Computed values

When orthorhombic Mn2NpSi2 (Immm) is calculated with r2SCAN, the crystal density is 8.01 g/cm^3, the energy relative to competing phases is -87 meV per atom, the cohesive energy (E_coh) is 4.57 eV atom⁻¹ and the density of states at the Fermi level is 0.55 per eV per atom. We ran LDA on cubic barium chloride (Fm-3m) and found that its Voigt–Reuss–Hill shear modulus is 13.61 GPa, its VRH Young's modulus is 36.58 GPa, its second-order elastic constant C11 is 62.05 GPa, its second-order elastic constant C12 is 27.41 GPa and its second-order elastic constant C44 is 11.58 GPa. When tetragonal Pd2Lu (I4/mmm) is calculated with r2SCAN, the crystal density is 11.88 g/cm^3, the energy relative to competing phases is 134 meV per atom, the cohesive energy (E_coh) is 5.00 eV atom⁻¹ and the density of states at the Fermi level is 0.53 per eV per atom. We ran r2SCAN+rVV10 on orthorhombic GaCs3Cl6 (C222_1) and found that its net magnetic moment μ is 0.00 μB per atom. When orthorhombic PtKCsP2 (Cmcm) is calculated with HSE06, the calculated band gap is 1.75 eV. When orthorhombic PtK2O2 (Immm) is calculated with r2SCAN+rVV10, the enthalpy of formation is -1.24 eV atom⁻¹. When rhombohedral Al4NiRu (R-3m) (constrained to the RuNiSi4 lattice) is calculated with PBEsol, the average nearest-neighbor distance ⟨d_NN⟩ is 2.353 Å and the average of the 10 shortest interatomic distances from the Al site is 2.607 Å. In the lab, unstrained AlAs (zincblende, F-43m) shows a smallest direct gap of 2.95 eV (300 K). When zinc-blende aluminum arsenide (F-43m) ([111] axis strained by +1%, remaining dimensions unchanged) is calculated with PBE, the calculated direct gap E_g,dir is 1.962 eV. We ran r2SCAN with spin-orbit coupling on W2O5Cl2 (Cmm2) and found that its energy gap from the r2SCAN meta-GGA with spin-orbit interaction is 1.88 eV. When BAs (F-43m) is measured, the thermal conductivity is 1160 W/(m K) (295 K, time-domain thermoreflectance). We ran Boltzmann equation in r2SCAN on cubic BAs (F-43m) (temperature: 300) and found that its average lattice thermal conductivity at room temperature (r2SCAN) is 1404.5 W/(m K), its minimum principal component of κ_ph(300 K) from the BTE at the r²SCAN level is 1404.5 W/(m K), its ratio of κ_L in the most conductive direction to that in the least conductive at room temperature (Boltzmann transport, r²SCAN) is 1.00, its average phonon broadening relative to mode frequency at room temperature from the BTE with the r2SCAN functional is 0.0 % and its fractional contribution of intermode tunnelling to κ_ph at room temperature from the phonon Boltzmann equation in r2SCAN is 0.0 %. We ran B3LYP on ZnWN2 (P-6m2) and found that its net magnetic moment μ is 0.00 μB per atom. In experiments on Na2Te (Fm-3m), the volume is 32.60 Å³/atom (diffraction). When cubic sodium telluride (Na2Te) (Fm-3m) is calculated with PBE, the volume is 33.1 Å³ per atom. We ran r2SCAN on ZnVO2(PO4) (P1) and found that its crystal density is 3.06 g/cm^3. We ran PBEsol on cubic RhMoWTa (F-43m) and found that its softest optical mode frequency at q = 0 (negative if unstable) is 112.2 cm^-1. In the lab, MgFe2O4 (Fd-3m) shows a formation enthalpy of -349.9 kcal/mol, or -2.168 eV/atom (298 K). We ran HSE06 on MgFe2O4 (Cmcm) and found that its enthalpy of formation is -1.98 eV atom⁻¹. When Nd (P63/mmc) is measured, the density is 7.007 g/cm³ (hcp, 298 K). When dhcp neodymium is calculated with r2SCAN, the crystal density is 6.73 g/cm^3 and the energy relative to competing phases is 0 meV per atom. We ran r2SCAN on Cs2BiCuBr6 (Fm-3m) (no spin) and found that its crystal density is 5.01 g/cm^3 and its cohesive energy (E_coh) is 2.82 eV atom⁻¹. When trigonal WTaN2 (P-3m1) is calculated with PBE, the D(E) averaged from about 0.4 eV below to about 0.4 eV above E_F is 0.414 states/eV per atom. We ran PBE+D3(BJ) on fluorite-type mercury(II) fluoride (ε_[111] = -0.8%, uniaxial) and found that its calculated band gap is 1.26 eV. When KMoReO6 (F-43m) is calculated with r2SCAN, the net magnetic moment μ is 0.00 μB per atom. When BiClF2 (R3m) is calculated with r2SCAN+rVV10, at 0 K, by one route, the spontaneous electric polarisation (P_s) is 17.1 μC/cm². We ran PBEsol with the coupling to phonons on hexagonal ZrMg2Li (P-6m2) and found that its Sommerfeld constant γ is 8.85 mJ/(mol K²). We ran r2SCAN on lucabindiite (KAs4O6Cl) (remark: doubtful) and found that its conduction-band effective mass is 0.40 m_0. When triclinic SnCaP2Se6 (P-1) is calculated with DD-r2SCANH with spin-orbit coupling, the calculated band gap is 2.36 eV.